Computed values

CoTi$_3$ (space group P4/mmm) | PET-OMat-S (machine-learned potential) | lowest ω$_{opt}$(Γ) (< 0 if imaginary): 151.5 cm-1
AlCoCu$_2$ (space group P4mm) | DFT (PBEsol) | lowest ω$_{opt}$(Γ) (< 0 if imaginary): 184.3 cm-1
rutile SnO2 (space group P42/mnm), -3% biaxial strain in the (001) plane | DFT (PBEsol) | lowest ω$_{opt}$(Γ) (< 0 if imaginary): 64.64 cm-1 | lattice thermal conductivity at room temperature, averaged over x, y and z: 32.86 W m-1 K-1 | lattice thermal conductivity perpendicular to the c axis at room temperature: 29.73 W m-1 K-1 | κ$_L$ along the c axis at room temperature: 39.12 W m-1 K-1 | mean phonon thermal conductivity κ$_{ph}$ at room temperature, excluding phonon-isotope scattering: 34.23 W m-1 K-1 [measured: unstrained SnO2 (P42/mnm): thermal conductivity = 0.302 W/(cm K) (ceramic, 310.5 K, 98 wt% SnO2, bulk density 6.56 g/cm3), thermal conductivity = 98 W/(m K) (along c, 300 K); unstrained SnO2 (rutile, P42/mnm): thermal conductivity = 55 W/(m K) (in the basal plane)]
half-Heusler TiNiGe | PET-OMat-S (machine-learned potential) | lowest ω$_{opt}$(Γ) (< 0 if imaginary): 235.1 cm-1 | lattice thermal conductivity at room temperature, averaged over x, y and z: 19.41 W m-1 K-1 | mean phonon thermal conductivity κ$_{ph}$ at room temperature, excluding phonon-isotope scattering: 21.45 W m-1 K-1
Ti$_2$Pt$_2$GeSi (space group P-4m2), +6.75% shear strain between [001] and [110] | DFT (PBEsol) | lowest ω$_{opt}$(Γ) (< 0 if imaginary): 109.9 cm-1 | lattice thermal conductivity at room temperature, averaged over x, y and z: 23.02 W m-1 K-1 | lattice thermal conductivity perpendicular to the c axis at room temperature: 23.24 W m-1 K-1 | κ$_L$ along the c axis at room temperature: 22.56 W m-1 K-1 | mean phonon thermal conductivity κ$_{ph}$ at room temperature, excluding phonon-isotope scattering: 23.56 W m-1 K-1
AgAlTe$_2$ (silver aluminium telluride) (space group P-3m1), +1.5% biaxial strain in the (0001) plane | DFT (PBEsol) | lowest ω$_{opt}$(Γ) (< 0 if imaginary): 58.61 cm-1
β-elemental tin | DFT (r2SCAN) | lowest ω$_{opt}$(Γ) (< 0 if imaginary): 49.25 cm-1
AlScIn2N4 (space group I-4m2) | DFT (PBEsol) | lowest ω$_{opt}$(Γ) (< 0 if imaginary): -164.0 cm-1
ScB$_2$C$_2$ (space group P4/mbm) | DFT-LDA | lowest ω$_{opt}$(Γ) (< 0 if imaginary): 188.2 cm-1
TiTaGe$_2$ (space group P4mm) | DFT (PBEsol) | lowest ω$_{opt}$(Γ) (< 0 if imaginary): 124.2 cm-1 | ρ$_{ph}$(300 K) in the ab plane: 14.55 μΩ-cm | e-ph resistivity at room temperature (I ∥ c): 32.79 μΩ-cm | electron-phonon coupling constant λ: 0.443 | mean free path of electrons at room temperature: 5.891 nm
rhombohedral yttrium oxide fluoride (space group R-3m), at 10 GPa | DFT (r2SCAN) | lowest ω$_{opt}$(Γ) (< 0 if imaginary): 144.8 cm-1
AlB2-type yttrium diboride | DFT-LDA | lowest ω$_{opt}$(Γ) (< 0 if imaginary): 360.2 cm-1
NbRuAgAl (space group I-4m2) | PET-OMat-S (machine-learned potential) | lowest ω$_{opt}$(Γ) (< 0 if imaginary): 81.92 cm-1
GaAl2P3 (space group I-4m2), +0.8% uniaxial strain along [001] | DFT (PBEsol) | lowest ω$_{opt}$(Γ) (< 0 if imaginary): 106.4 cm-1 | lattice thermal conductivity at room temperature, averaged over x, y and z: 38.57 W m-1 K-1 | lattice thermal conductivity perpendicular to the c axis at room temperature: 42.98 W m-1 K-1 | mean phonon thermal conductivity κ$_{ph}$ at room temperature, excluding phonon-isotope scattering: 39.36 W m-1 K-1
hcp Mg (space group P63/mmc), +1% biaxial strain in the (0001) plane | SevenNet-l3i5 (machine-learned potential) | lowest ω$_{opt}$(Γ) (< 0 if imaginary): 113.0 cm-1
3R-molybdenum(IV) sulfide (space group R3m), +0.75% shear strain between [0001] and [11-20] | SevenNet-l3i5+D3(BJ) (machine-learned potential) | lowest ω$_{opt}$(Γ) (< 0 if imaginary): 248.7 cm-1
hcp Li (space group P63/mmc) | DFT (PBEsol) (remark: doubtful) | lowest ω$_{opt}$(Γ) (< 0 if imaginary): 107.6 cm-1
ordered Ga$_{0.5}$Al$_{0.5}$P (space group Pmn2$_1$), -1.5% biaxial strain in the (001) plane | DFT (PBEsol) | lowest ω$_{opt}$(Γ) (< 0 if imaginary): 90.24 cm-1 | direction-averaged optical dielectric constant: 9.360 | orientationally averaged refractive index in the long-wavelength limit: 3.059
fluorite-type lanthanum dihydride (space group Fm-3m), -0.5% biaxial strain in the (001) plane | PET-MAD-S 1.6 (machine-learned potential) | lowest ω$_{opt}$(Γ) (< 0 if imaginary): 807.7 cm-1
w-boron nitride | PET-OMat-S (machine-learned potential) | lowest ω$_{opt}$(Γ) (< 0 if imaginary): 457.7 cm-1
InB$_3$N$_4$ (space group P-43m) | DFT (PBEsol) | lowest ω$_{opt}$(Γ) (< 0 if imaginary): 271.3 cm-1 | lattice thermal conductivity at room temperature, averaged over x, y and z: 15.67 W m-1 K-1 | mean phonon thermal conductivity κ$_{ph}$ at room temperature, excluding phonon-isotope scattering: 15.81 W m-1 K-1
WC-type NbN (space group P-6m2), +1% uniaxial strain along [0001] | MACE-MPA-0 (machine-learned potential) | lowest ω$_{opt}$(Γ) (< 0 if imaginary): 515.8 cm-1
LiSnP (space group P4/nmm) | MACE-MPA-0 (machine-learned potential) | lowest ω$_{opt}$(Γ) (< 0 if imaginary): 49.12 cm-1
ScYGaN$_3$ (space group P3m1) | DFT (PBEsol) | lowest ω$_{opt}$(Γ) (< 0 if imaginary): 93.54 cm-1 | direction-averaged optical dielectric constant: 9.818 | lattice thermal conductivity at room temperature, averaged over x, y and z: 5.216 W m-1 K-1 | lattice thermal conductivity perpendicular to the c axis at room temperature: 5.864 W m-1 K-1 | κ$_L$ along the c axis at room temperature: 3.918 W m-1 K-1 | mean phonon thermal conductivity κ$_{ph}$ at room temperature, excluding phonon-isotope scattering: 5.226 W m-1 K-1
delafossite CuRhO$_2$ | DFT (PBE) | lowest ω$_{opt}$(Γ) (< 0 if imaginary): 123.9 cm-1
L12 ScAl3 (space group Pm-3m), at 5 GPa | DFT (PBEsol) | lowest ω$_{opt}$(Γ) (< 0 if imaginary): 261.4 cm-1 | electron-phonon coupling constant λ: 0.172 | mean free path of electrons at room temperature: 25.98 nm
BGaAl$_2$N$_4$ (space group I-4) | DFT (PBEsol) | lowest ω$_{opt}$(Γ) (< 0 if imaginary): 282.1 cm-1 | direction-averaged optical dielectric constant: 5.126 | lattice thermal conductivity at room temperature, averaged over x, y and z: 70.67 W m-1 K-1 | lattice thermal conductivity perpendicular to the c axis at room temperature: 73.30 W m-1 K-1 | κ$_L$ along the c axis at room temperature: 65.42 W m-1 K-1 | mean phonon thermal conductivity κ$_{ph}$ at room temperature, excluding phonon-isotope scattering: 75.08 W m-1 K-1
β-brass (CuZn) (space group Pm-3m), +1% biaxial strain in the (111) plane | SevenNet-0 (machine-learned potential) | lowest ω$_{opt}$(Γ) (< 0 if imaginary): 172.3 cm-1
CdSiS$_3$ (space group P3m1) | PBE+D3(BJ) | lowest ω$_{opt}$(Γ) (< 0 if imaginary): 31.02 cm-1
ordered Sn$_{0.5}$Ge$_{0.25}$Si$_{0.25}$ (space group R3m) | PET-OMAD-S (machine-learned potential) | lowest ω$_{opt}$(Γ) (< 0 if imaginary): 36.33 cm-1
AlB2-type tantalum diboride | PET-MAD-S 1.6 (machine-learned potential) | lowest ω$_{opt}$(Γ) (< 0 if imaginary): 419.1 cm-1
TaRhAl$_2$ (space group P4/mmm) | DFT (PBEsol) | lowest ω$_{opt}$(Γ) (< 0 if imaginary): 102.1 cm-1 | ρ$_{ph}$(300 K) in the ab plane: 15.09 μΩ-cm | e-ph resistivity at room temperature (I ∥ c): 27.70 μΩ-cm | electron-phonon coupling constant λ: 0.430 | mean free path of electrons at room temperature: 6.824 nm